Computed values

Within DFT-PBE, YScGaN3 (P3m1) is found to have a directional harmonic mean hole mass ⟨1/mh*⟩⁻¹ of 0.635 m0. In the lab, TiO2 (P42/mnm) shows a surface ionisation energy of 7.36 eV (single crystal, (001) face, photoelectron spectroscopy). the rutile titanium(IV) oxide (101) surface (P42/mnm) (t_film = 9.9 Å) was studied in HSE03, where its valence band maximum below the vacuum level equals 7.6 eV.